Simulation summary

## trigonal Co2 Fe3 Pt1 [P-3m1, trigonal]
GGA-PBEsol results
remark: without LO-TO splitting
ω_max(Γ): 283 cm^-1

## Cd2SeTe [I-42d]
SevenNet-0+D3(BJ) (machine-learned potential) results
remark: without LO-TO splitting
ω_max(Γ): 176 cm^-1

## rhombohedral Cd1 Hg4 Mg2 S7 [R3m, rhombohedral], +1.5% biaxial strain in the (0001) plane, other dimensions held
GGA-PBEsol results
remark: without LO-TO splitting
ω_max(Γ): 358 cm^-1

## gamma-Ge3N4 [Fd-3m], +2% uniaxial strain along [001], other dimensions held
HSE results
remark: without LO-TO splitting
ω_max(Γ): 851 cm^-1
experiment: unstrained Ge3N4 (Fd-3m): highest zone-centre phonon 854 cm⁻¹ (polycrystal, Raman)

## trigonal ordered Hf0.2Zr0.8S0.6Se1.4 [P3m1, trigonal], +1% uniaxial strain along [11-20]
r²SCAN+D3(BJ) results
remark: without LO-TO splitting
ω_max(Γ): 321 cm^-1

## Zn2GeS4 [I-42m]
HSEsol results
remark: without LO-TO splitting
ω_max(Γ): 410 cm^-1

## orthorhombic F5 K1 Zr1 [Immm, orthorhombic], -0.5% biaxial strain in the (001) plane
GGA-PBEsol results
remark: without LO-TO splitting
ω_max(Γ): 591 cm^-1

## cubic Al1 Fe1 O2 Sr6 [Fm-3m, cubic], -0.5% uniaxial strain along [111]
GGA-PBEsol results
remark: without LO-TO splitting
ω_max(Γ): 303 cm^-1

## C6F8O4 [P-1], at 4.5 GPa
rVV10 results
remark: without LO-TO splitting
ω_max(Γ): 1755 cm^-1

## monoclinic Mg1 Na1 O2 Rb1 [C2/c, monoclinic], +3% biaxial strain in the (001) plane
r²SCAN+D3(BJ) results
remark: without LO-TO splitting
ω_max(Γ): 555 cm^-1

## CaScAg2Pb2 [P-3m1], on the lattice of CaScCu2Pb2
PET-OMat-S (machine-learned potential) results
remark: without LO-TO splitting
ω_max(Γ): 217 cm^-1

## tetragonal Ag1 Al4 Cu1 [P4/mcc, tetragonal]
r²SCAN results
remark: without LO-TO splitting
ω_max(Γ): 314 cm^-1

## NaCaP [F-43m]
GGA-PBEsol results
remark: without LO-TO splitting
ω_max(Γ): 234 cm^-1

## rhombohedral La1 O2 Rb1 [R-3m, rhombohedral]
GGA-PBEsol results
remark: without LO-TO splitting
ω_max(Γ): 412 cm^-1

## orthorhombic Al4 C2 Mn1 Re3 Y2 [Fmmm, orthorhombic]
MACE-MPA-0 (machine-learned potential) results
remark: without LO-TO splitting
ω_max(Γ): 691 cm^-1

## tetragonal Nb3 Pd2 [I4/mmm, tetragonal]
SevenNet-l3i5 (machine-learned potential) results
remark: without LO-TO splitting
ω_max(Γ): 210 cm^-1

## tetragonal K3 Mn1 O4 [I-42m, tetragonal]
r²SCAN+U results
remark: without LO-TO splitting
ω_max(Γ): 793 cm^-1

## monoclinic C1 Ge2 Si4 Sn1 [Pm, monoclinic], -1% biaxial strain in the (001) plane
HSE results
remark: without LO-TO splitting
ω_max(Γ): 772 cm^-1

## orthorhombic Ni1 Si3 Zr2 [Fmmm, orthorhombic]
MACE-MPA-0 (machine-learned potential) results
remark: without LO-TO splitting
ω_max(Γ): 502 cm^-1

## tetragonal Cu1 In4 Pt1 [I422, tetragonal]
GGA-PBEsol results
remark: without LO-TO splitting
ω_max(Γ): 197 cm^-1

## orthorhombic Au2 Pd3 Zr1 [Cmmm, orthorhombic]
EAM (force field) results
remark: without LO-TO splitting
ω_max(Γ): 198 cm^-1

## monoclinic ordered In0.25Ga0.5Al0.25Sb0.5As0.5 [Cm, monoclinic], -1% uniaxial strain along [001]
SevenNet-0 (machine-learned potential) results
remark: without LO-TO splitting
ω_max(Γ): 299 cm^-1

## tetragonal Ba1 H6 Mg2 [P4/mmm, tetragonal]
PET-OMAD-S (machine-learned potential) results
remark: without LO-TO splitting
ω_max(Γ): 1749 cm^-1

## monoclinic ordered Ga0.5Al0.5P [C2/m, monoclinic], at 2 GPa
GGA-PBEsol results
remark: without LO-TO splitting
ω_max(Γ): 477 cm^-1